Simulation summary

r2SCAN+rVV10 run on Cs2CeSnSe4 (P2/m) finished: electric field gradient (EFG) Vzz at tin nuclei = 1.82 ×10²¹ V/m², asymmetry parameter η of the Sn EFG tensor = 0.22
r²SCAN run on Ta4NbW4 (#139) finished: bandwidth of hyperbolic dispersion = 0.00 eV, average interband dielectric loss factor ε″ over the 800–2500 nm band = 29
r²SCAN run on Ba3Al2(HPO3)6 (#148) finished: volume = 13 Å3/atom [experiment: volume = 12.55 Å³/atom (293 K, diffraction)]
r²SCAN run on RuGa (#12) finished: density of electronic states at εF = 0.37 per eV per atom
r²SCAN run on AgRhF4 (#65) finished: electron effective mass along [010] = 3.5 m₀, electron effective mass along c = 4.4 m₀
r²SCAN run on BaZn2Al2 (#139) (remark: metallic, and in good metals electrons carry most of the heat) finished: electronic thermal conductivity at room temperature from the Wiedemann–Franz law (PBEsol) = 41 W m-1 K-1, ratio of bulk to shear moduli (K/G) = 1.38, speed of longitudinal sound waves = 4.67 km/s, transverse sound velocity = 2.83 km/s, Debye velocity = 3.13 km/s, Debye characteristic temperature = 332 K, glass limit of κ_lat = 0.73 W m-1 K-1
r²SCAN run on Si15As11 (#10), temperature: 300 finished: fractional four-phonon contribution to the inverse lifetime of heat-carrying phonons at room temperature from Boltzmann transport theory at the r2SCAN level = 9.0 %, phonon MFP at 50% of cumulative κL at room temperature from the Boltzmann transport equation with r2SCAN = 178.0 nm
DFT-LDA run on ordered Hg0.5Zn0.5Se (#186) finished: calculated Eg = 0.0 eV
r²SCAN run on HfTaFe4(1 0 0) surface (#216), terminated by a half-occupied layer of Hf, with 2 Fe beneath finished: vacuum work function = 3.9 eV
r2SCAN+rVV10 run on NaPaO3 (Pnma) finished: magnetic moment = 0.0 μB/atom
r2SCAN+rVV10 with HSE06 band edges run on TlNdS2 (#166), native Tl interstitial (Tl(i)), at the allowed chemical potentials that minimize its formation energy (remark: further charges may be stable) finished: ΔEf(q = +1) with the Fermi energy at the VBM = 0.59 eV, ΔEf(q = 0) with the Fermi energy at the VBM = 2.00 eV
r2SCAN+rVV10 run on ordered Cs0.5K0.5GaBr4 (#148) finished: E_above_hull = 6 meV per atom, cohesive energy (E_coh) = 3.01 eV atom⁻¹, ρ_calc = 3.77 g/cc